r2SCAN+rVV10 shifted to the HSE06 gap gives rhombohedral BiSbSeBr (R-3m) a calculated absorption onset energy minus bandgap of 0.12 eV, a direct absorption onset at α = 10 μm⁻¹ of 1.70 eV, an α at 589 nm (direct transitions only) of 11 per μm and an ideal solar cell efficiency η (thickness L = 0.5 μm, direct absorption) of 12.5 %. r2SCAN+rVV10 predicts that orthorhombic In5SnBi2 (Pbam) has an unscreened free-carrier plasma energy ħω_p of 6.25 eV, a minimum Drude plasma frequency over polarization directions of 5.76 eV, a lowest plasmon energy ħω_pl of 11.57 eV, a plasmonic quality factor −ε1/ε2 at 633 nm of 1.3, a solar energy absorption of an opaque layer of 16 % and a visible light transmittance of a 10 nm film of 12 %. r2SCAN+rVV10 gives orthorhombic FrHTe (Amm2) a mean Bader atomic volume of francium of 45.6 Å^3, a mean Bader atomic volume of hydrogen of 8.8 Å^3 and a mean Bader atomic volume of tellurium of 51.4 Å^3. r2SCAN+rVV10 gives triclinic SnSb2Se5 (P1) an E above hull of 107 meV/atom, a cohesion energy of 3.06 eV per atom, a density of 4.73 g/cc and a formation energy with SOC of -0.235 eV per atom. r2SCAN gives rhombohedral Ca3TiTa3N8 (R-3m) a density of states at the Fermi energy of 0.15 per eV per atom. r2SCAN+rVV10 with HSE06 band edges gives Ia-3 Lu2O3(110) deposited on R-3c NdAlO3(11-20) (remark: 4f levels left out) a valence band offset of Lu2O3 with respect to NdAlO3 of 0.183 eV and a conduction band offset of Lu2O3 with respect to NdAlO3 of 0.222 eV. r2SCAN gives orthorhombic Sc2Pt3Al5 (Cmc21) a shear modulus of elasticity of 47 GPa and a Young's modulus (Y) of 125 GPa. r2SCAN gives orthorhombic NiTi6N4 (Cmcm) a ρλ product along the least favorable axis of 25.4 ×10⁻¹⁶ Ω m². r2SCAN+rVV10 gives monoclinic Ba2SrAl2Sb4 (C2/m) an electron occupation of the 5p subshell per barium atom of 6.0, a centre of gravity of the occupied Ba 5p states with respect to the top of the valence band of -14.11 eV, an electron occupation of the 3p subshell per aluminum atom of 2.0, an electron occupation of the 5s subshell per antimony atom of 1.6, a centre of gravity of the occupied Sb 5s states with respect to the top of the valence band of -9.04 eV and an electron occupation of the 5p subshell per antimony atom of 4.3. r2SCAN gives a pair made of arsenic substituting for silicon and carbon substituting for oxygen in α-quartz SiO2 (P3221) (remark: As_Si–C_O(-3) has rearranged away from the named sites; the host may rearrange around As_Si–C_O(-3); As_Si–C_O(-3) may not be converged; As_Si–C_O can rearrange into a lower defect) a metastable (-2/-3) level relative to the valence band maximum of 5.58 eV. optB88-vdW gives rhombohedral Al2B3P4N (R3m) (remark: doubtful: it includes the strain energy of another functional's geometry) a formation energy per atom of -0.11 eV per atom. LDA gives a 2D form of CdCl2 an ionization energy of 8.15 eV. BEEF-vdW predicts that cubic CoPt3 (Pm-3m) ([110] axis strained uniaxially by -0.75%) (remark: doubtful) has a magnetization M of 0.77 μB/atom. Experimentally, unstrained Co0.25Pt0.75 (Pm-3m) has a saturation moment per atom of 0.7 μB. r2SCAN gives UTaB4 (P6/mmm) a volume-normalised absorption cross-section of a small spherical particle in water over 400–700 nm of 12 μm²/μm³ and a volume-normalised absorption cross-section of a small spherical particle in water over 700–1350 nm of 4.1 μm²/μm³. HSE06 gives monoclinic SnHPO3 (Cc) a high-frequency dielectric constant of 3.40, a refractive index n of 1.84, a refractive index anisotropy (Δn) of 0.060, a reflectance in the transparent region below the gap of 0.088 and a high-frequency polarizability α∞ of 8.89 Å³ per formula unit. r2SCAN gives tetragonal TmPd2Si2 (I4/mmm) a frequency-pressure slope of the highest phonon mode of 7.7 cm-1/GPa, a mode Grüneisen parameter of the highest-frequency phonon of 2.34, a lowest Grüneisen parameter among modes from 50 cm-1 upward of 1.5 and a bulk modulus B of 143 GPa. r2SCAN+rVV10 predicts that triclinic C6H10NNaO9S (P-1) has a bulk modulus B0 of 24 GPa. r2SCAN gives monoclinic La3Pt4Zn2 (C2/m) a volume-normalised absorption cross-section of a small spherical particle in water over 400–700 nm of 16 μm²/μm³ and a volume-normalised absorption cross-section of a small spherical particle in water over 700–1350 nm of 6.0 μm²/μm³. PBEsol+DMFT predicts that D03 Fe3Si has a largest persistent d-electron local moment in the paramagnet of 2.359 Bohr magnetons and a largest instantaneous d-shell magnetic moment of 2.619 Bohr magnetons. r2SCAN with HSE06 band edges gives Be on B's site in CaGaO(BO3) (Ccc2) a number of singly occupied orbitals in the +2 charge state of 1, a number of singly occupied orbitals in the +1 charge state of 0.00, a number of singly occupied orbitals in the 0 charge state of 1 and a number of singly occupied orbitals in the -1 charge state of 0.00. r2SCAN+U gives Y2CrSbO7 (Imma) a stiffness matrix element C44 of 110 GPa, a stiffness matrix element C55 of 109 GPa and a stiffness matrix element C66 of 115 GPa. r2SCAN+rVV10 predicts that orthorhombic ordered GeS0.5Se0.5 (Pmn21) ((010) biaxial strain, ε = -0.8%) has a hole effective mass mh* harmonically averaged over directions of 0.322 m0. r2SCAN predicts that UMo13P9 (P-6m2) has a magnetization M of 0.08 μB/atom. r2SCAN gives hexagonal SrLa2Si6 (P6/mmm) a spectral width of the indefinite-permittivity range of 0.00 eV and an absorptive part ε2 of the interband dielectric function averaged from 800 to 2500 nm of 39. LDA+SOC gives WC-type MoN (P-6m2) (shear strain of +3.6% between the [11-20] and [0001] directions) a calculated band-gap energy of 0.00 eV. As measured, unstrained MoN (phase not stated) has a band gap of 0 eV (a metal, no gap). PBE0 predicts that a pair made of boron substituting for silicon and lanthanum substituting for hafnium in zircon-type HfSiO4 (remark: the host may rearrange around B_Si–La_Hf(+1)) has an Eb for B_Si^• + La_Hf^× -> (B_Si-La_Hf)^• (positive if bound) of 1.28 eV. HSE06 + spin-orbit coupling gives orthorhombic PdS2 a me* of 0.57 m0. r2SCAN predicts that the (111) surface of La2MgRhO6 (P21/c) (ending in 4 O over O) has a work function of 5.13 eV. r2SCAN gives MgZnSbI (P-3m1) a formation energy per atom of -0.57 eV per atom. TM gives trigonal InGeCrF6 (P3) (same cell size and shape as InSnCrF6) a maximum atom-resolved spin moment of 2.812 Bohr magnetons. r2SCAN gives triclinic RbHg2ScF8 (P-1) a volume of 16.8 Å³ per atom. PBEsol predicts that Ta3Pd2 (I4/mmm) (+1% biaxial strain in the (001) plane) (remark: doubtful) has an E_strain of 2.971 meV/atom.